[r2SCANh] orthorhombic SrSnO3 (space group Pnma, #62): net magnetic moment = 0.00 μB/atom
[PET-OMAD-S (machine-learned potential)] ZnTe (space group F-43m): volume = 28.0 Å³/atom; vs experiment: volume = 28.08 Å³/atom (diffraction)